Calculated properties

According to rigid-ion Morse (force field), Ge1 Mg2 O6 Zr1 (R3) has a min. optical phonon freq. at Γ (imag. as negative) of 200.2 cm⁻¹.
According to r²SCAN+rVV10 with HSE06 band edges, Fm-3m PrN(100) on C2/c Bi2Se3O10(100) (remark: 4f levels left out) has a valence band discontinuity ΔEv (positive if higher in PrN) of 3.71 eV.
At the HSE06 level, Ga8TiGe3Br32 (C2/m) shows a calculated band-gap energy of 1.87 eV.
According to HSE06, stannite copper zinc tin selenide (structure from r2SCAN relaxation) has a calculated Eg^dir of 0.61 eV. As measured, Cu2ZnSnSe4 (tetragonal (kesterite or stannite), I-4) has a band gap of 0.95 eV (300 K, spectroscopic ellipsometry).
At the r2SCAN level, Bi1 Ge1 O6 Sb1 (P-31c) shows an rms atomic displacement of bismuth per Cartesian direction at 298 K of 0.077 angstrom, an rms atomic displacement of germanium per Cartesian direction at 298 K of 0.062 angstrom, an rms atomic displacement of antimony per Cartesian direction at 298 K of 0.059 angstrom and an rms atomic displacement of oxygen per Cartesian direction at 298 K of 0.080 angstrom.
According to HSE06, Ba3In2As3P (C2) (at 4 GPa) has a min. optical phonon freq. at Γ (imag. as negative) of 46.21 cm⁻¹.
At the HSE06 level, Co2NiAl (P4/mmm) (at 6 GPa) (remark: without LO-TO splitting) shows an ω_max(Γ) of 354 cm⁻¹.
At the r²SCAN+rVV10 level, Ag2 Cl2 Pt2 Sb4 Sr5 (R-3m) shows a magnetization M of 0.00 Bohr magnetons per atom.
At the r2SCAN level, Ga1 La1 Mg2 N1 (Cmcm) shows an avg. Im ε_inter for λ from 800 to 2500 nm of 15.
According to r2SCAN, Mo6 Nb5 Ta1 (Immm) has a ρλ along the worst axis of 8.06 ×10⁻¹⁶ Ω m².
At the r²SCAN+rVV10 level, C10H6F3N (P212121) shows an average C Bader charge of 0.28 e, an average H Bader charge of 0.09 e, an average N Bader charge of -1.30 e and an average F Bader charge of -0.68 e.
At the HSE06 level, Pb3CdSn2S6 (Amm2) shows a calculated band-gap energy of 0.46 eV.